DFT results

When a Ni_Pd center in Pd₃Au₃Ga₂ (P6̄2m, No. 189) (1 in every 9 substituted) is calculated with DFT (PBEsol), the substitution energy is 0.61 eV.

We ran r2SCAN+rVV10 on Ba₂ZnSnS₅ (Cmc2₁, No. 36) and found that its Pugh's ductility index (B/G) is 2.01, its vl is 4.10 km s⁻¹, its shear-wave speed cs is 2.24 km s⁻¹, its mean sound velocity vm is 2.50 km s⁻¹, its Debye characteristic temperature is 254 K and its minimum lattice thermal conductivity is 0.56 W/(m K).

When copper magnesium tin selenide (P4̄2m, No. 111) is calculated with r2SCAN meta-GGA, the shear modulus of elasticity is 22.6 GPa, the E is 60.1 GPa, the negative ratio of transverse to axial strain is 0.33, the volumetric mass density is 5.07 g cm⁻³, the hydrostatic bulk modulus is 59.4 GPa and the universal anisotropy index A^U is 0.88. When Cu2MgSnSe4 (tetragonal, I-42m) is measured, the density is 5.197 g/cm³ (polycrystal, calculated from X-ray cell).

We ran r2SCAN+rVV10 on Tl2AgHgCl6 (C2/m) and found that its thallium 6s occupation number per atom is 2.0, its barycentre of the filled part of the Tl 6s band referenced to the valence band edge Ev is -3.28 eV, its thallium 6p occupation number per atom is 0.7, its silver 4d occupation number per atom is 9.5, its barycentre of the filled part of the Ag 4d band referenced to the valence band edge Ev is -3.40 eV and its mercury 5d occupation number per atom is 9.9.

We ran DFT (PBEsol) on CuNb₂S₅O (P1, No. 1) (+4.5% [010] uniaxial strain) and found that its lowest ω_opt(Γ) (< 0 if imaginary) is 73.00 cm⁻¹.

When CdNpCl6 (C2/m) is calculated with r2SCAN+rVV10, the size of the spin moment per neptunium atom with spin-orbit interaction included is 2.71 Bohr magnetons.

When SrYAuSeTe2 (Cmcm) is calculated with DFT (PBEsol) (remark: doubtful), the mean clamped-ion dielectric constant is 10.79 and the n∞ (orientational average) is 3.284.

We ran r2SCAN meta-GGA on Er₃NiSi₃ (C2/m, No. 12) and found that its perceptual lightness L* is 72, its redness (a*) is -2, its CIELAB b* is 1 and its colour coordinate C* (CIELAB) is 2.

We ran r2SCAN meta-GGA on Ca₃SbBr₃ (Pm3̄m, No. 221) and found that its mean clamped-ion dielectric constant is 4.562, its n∞ (orientational average) is 2.136 and its linear birefringence (e-ray index minus o-ray index) is 0.000.

When YCu₂Al₅ (Immm, No. 71) is calculated with r2SCAN meta-GGA, the imaginary part of the dielectric constant due to interband transitions at 3 eV is 21 and the imaginary part of the dielectric constant due to interband transitions at 5 eV is 5.5.

When CoFeN₂ (R3m, No. 160) is calculated with r2SCAN meta-GGA, the wavelength of the dip in reflectivity is 480 nm and the R at the reflectance dip is 49 %.

We ran r2SCAN + SOC on conduction-band electrons in TlHgAsS₃ (Cmce, No. 64) and found that its thermoelectric power (TEP) at 600 K with doping of 1e+18 per cubic centimetre is -529 μV K⁻¹, its thermoelectric power (TEP) at 600 K with doping of 1e+19 per cubic centimetre is -333 μV K⁻¹ and its thermoelectric power (TEP) at 600 K with doping of 1e+20 per cubic centimetre is -161 μV K⁻¹.

We ran r2SCAN+U+rVV10 on LiMnInI₄ (P2₁/m, No. 11) and found that its total magnetic moment per atom is 0.00 Bohr magnetons per atom.

We ran r2SCAN meta-GGA on BaSi₆N₈ (Imm2, No. 44) and found that its bulk elastic modulus is 171 GPa.

We ran TPSS on NiAs-type MgTe (P63/mmc) and found that its atomic volume is 26.6 Å^3/atom. In the lab, MgTe (P63mc) shows a volume of 33.00 Å³/atom (diffraction).

We ran r2SCAN meta-GGA on Mg3Hg2S3Te2 (I-4m2) and found that its enthalpy of formation is -0.90 eV atom⁻¹.